HSE06 run on SrAuSi₂ (space group No. 63), fixed SrPdSi₂ cell finished: density of states within about 0.2 eV of the Fermi energy = 0.296 states/eV per atom
r²SCAN run on BaMn₂P₂ (space group No. 139) finished: average Bader volume per Ba atom = 26.6 Å3, average Bader volume per Mn atom = 12.9 Å3, average Bader volume per P atom = 27.1 Å3
r²SCAN run on TaNb₂AuC₂S(0001) surface (space group No. 160) (remark: on the Au side of (0001), next to Au) finished: ΔE‡_diss from H₂O(g) (r²SCAN) = 1.40 eV, Ea(H₂O* dissociation, r2SCAN) = 1.67 eV, r2SCAN TS energy for H₂O dissociation relative to the gas-phase molecule and clean surface = 1.40 eV, dissociative chemisorption energy of H₂O with fragments on neighbouring sites at the r²SCAN level = 0.94 eV
r²SCAN run on Y₂IrCu (space group No. 11) finished: yttrium 4d occupation number per atom = 2.0, centre of gravity of the occupied Y 4d states with respect to the Fermi energy = -2.34 eV, iridium 5d occupation number per atom = 8.2, centre of gravity of the occupied Ir 5d states with respect to the Fermi energy = -2.57 eV, copper 3d occupation number per atom = 9.7, centre of gravity of the occupied Cu 3d states with respect to the Fermi energy = -3.27 eV
r²SCAN+rVV10 run on Td-WTe₂–ML α-In₂Se₃ (octahedral In down) interface finished: unrelaxed W_sep = 0.253 J/m2, height of the monolayer above the substrate surface = 3.43 Å, WF of the contact = 4.74 eV, change in E_vac after adding the 2D layer = -0.799 eV
r²SCAN run on ScTiRh (space group No. 129) finished: mean-field critical temperature = 559 K, Curie–Weiss temperature = 559 K, spin wave (SW) bandwidth WSW = 761 meV
r²SCAN run on Sr₇NbSi₂N₉ (space group No. 11) finished: bulk-to-shear modulus ratio = 1.82, longitudinal speed of sound = 5.81 km/s, speed of sound (transverse waves) = 3.27 km/s, average sound velocity = 3.64 km/s, ΘD = 427 K, κ_min = 1.1 W m-1 K-1
r²SCAN with HSE06 band edges run on Zr3TiO8 (space group I-42m), Zr on Ti's site finished: ε(0/2+) − Ev = 0.83 eV, Ec − ε(0/2+) = 4.30 eV
r²SCAN run on Cr₂AlGe₃ (space group No. 5) finished: calculated band gap Eg = 0.00 eV
r²SCAN+rVV10 run on Cd₅Te₄Se (space group No. 156), at a temperature of 300 K finished: ω at 50% κph accumulation = 25 1/cm, ω at 90% κph accumulation = 61 1/cm
PBEsol run on NbZr₄TiN₆ (space group No. 99) (remark: without LO-TO splitting) finished: maximum zone-center phonon frequency (no LO-TO splitting) = 626 1/cm
r²SCAN run on LiCeOTe (space group P4/nmm) finished: largest local spin moment inside an integration sphere = 0.94 Bohr magnetons
r²SCAN+rVV10 run on SrEuAuSb (space group No. 216) finished: Eu-projected spin moment magnitude from a calculation with spin-orbit coupling = 6.86 Bohr magnetons, total spin magnetic moment with spin-orbit coupling = 6.97 μB per formula unit
HSE06 with spin–orbit coupling run on IrBiP (space group No. 14) finished: zero-doping Seebeck coefficient at room temperature in the third most conductive principal direction = 152 uV/K, zero-doping Seebeck coefficient at 600 K in the third most conductive principal direction = 103 uV/K, zero-doping Seebeck coefficient at 900 K in the third most conductive principal direction = 50 uV/K
r²SCAN run on Rb₂WO₄ (space group No. 12) finished: √⟨u²⟩ per Cartesian component for Rb at 298 K = 0.149 Å, √⟨u²⟩ per Cartesian component for W at 298 K = 0.122 Å, √⟨u²⟩ per Cartesian component for O at 298 K = 0.169 Å
r²SCAN run on Sc3Zr (space group Pmmn) finished: compression modulus = 65 GPa
r²SCAN run on PrBe₁₃ (space group No. 226) finished: praseodymium 5d occupation number per atom = 2.1, centre of gravity of the occupied Pr 5d states with respect to the Fermi energy = -2.48 eV
B3LYP run on rock-salt SmTe, 4f electrons treated as valence finished: calculated minimum direct band gap = 1.39 eV; vs experiment: band gap = 0.63 eV
r²SCAN run on AgScGeS₃ (space group No. 62) finished: Vzz at the Ge nucleus = -9.50 ×10²¹ V/m², EFG asymmetry parameter η at the Ge site = 0.12, Ge quadrupolar coupling constant CQ (absolute value) = 45.0 MHz, highest nuclear quadrupole resonance frequency of germanium = 7.50 MHz
r²SCAN run on CaRu₂As₂ (space group No. 139) finished: ruthenium 4d occupation number per atom = 7.6, centre of gravity of the occupied Ru 4d states with respect to the Fermi energy = -2.66 eV, arsenic 4s occupation number per atom = 1.6, centre of gravity of the occupied As 4s states with respect to the Fermi energy = -12.26 eV, arsenic 4p occupation number per atom = 3.6, centre of gravity of the occupied As 4p states with respect to the Fermi energy = -4.73 eV
r²SCAN run on Pt on CdSe(0001) finished: specific interfacial energy = 0.801 J/m2
r²SCAN run on Nb₃Ru₄Zn (space group No. 139) finished: Zn quadrupolar coupling constant CQ (absolute value) = 0.396 MHz, highest nuclear quadrupole resonance frequency of zinc = 0.119 MHz
r²SCAN run on Sc2Au17 (space group R-3m) finished: average Bader volume per Sc atom = 13.7 Å3, average Bader volume per Au atom = 20.1 Å3
r²SCAN run on MgZn2Ga (space group P4/mmm) finished: Vzz at the Mg nucleus = -0.05 ×10²¹ V/m², EFG asymmetry parameter η at the Mg site = 0.00, Mg quadrupolar coupling constant CQ (absolute value) = 0.263 MHz, highest nuclear quadrupole resonance frequency of magnesium = 0.079 MHz, Vzz at the Ga nucleus = 2.33 ×10²¹ V/m², EFG asymmetry parameter η at the Ga site = 0.00
r²SCAN run on HfTa₃C₄ (space group No. 221) finished: formation energy per atom = -0.85 eV/atom
r²SCAN+rVV10 run on Pb₂SbI (space group No. 166) finished: lead 6s occupation number per atom = 1.9, centre of gravity of the occupied Pb 6s states with respect to the top of the valence band = -8.63 eV, lead 6p occupation number per atom = 1.8, antimony 5s occupation number per atom = 1.6, centre of gravity of the occupied Sb 5s states with respect to the top of the valence band = -9.47 eV, antimony 5p occupation number per atom = 3.6
LDA run on CsRbAu2F8 (space group Imm2) (remark: doubtful: it includes the strain energy of another functional's geometry) finished: formation energy per atom = -1.92 eV/atom
HSE06 run on amorphous La2Si2O7, interstitial Mg (remark: this method failed its lab check; a learned potential made the glass) finished: std. dev. of the +2/+1 charge transition level (above VBM, over sites) = 0.41 eV, std. dev. of the +1/0 charge transition level (above VBM, over sites) = 0.34 eV, std. dev. of the +2/0 charge transition level (above VBM, over sites) = 0.26 eV
r²SCAN+rVV10 run on SrSb₂O₆(10-11) on top of NaHoS₂(0001) finished: work of separation per unit area = 0.57 J/m2, shortest interfacial contact distance = 2.20 Å, interface dipole = 2.31 eV
r²SCAN with spin–orbit coupling run on ScCoRhSn (space group No. 216) finished: MAE per unit volume = -0.38 MJ/m³, MAE = -0.15 meV per magnetic atom
r²SCAN run on CoPd₂Pt (space group No. 99) finished: closest Co–Pt contact distance = 2.61 Å, closest Co–Pd contact distance = 2.62 Å, Pd–Pd nearest-neighbor distance = 2.71 Å
r²SCAN run on PdPt₅P (space group No. 123) finished: bare Drude plasma energy = 5.44 eV, minimum principal-axis bare plasma energy ħω_p,min = 4.44 eV, lowest plasmon energy = 23.45 eV, negative of the ratio of the real to the imaginary part of the permittivity at 633 nm = 0.36, solar absorptance of an opaque sample = 34 %, luminous transmittance T_lum for a 10 nm thin film = 23 %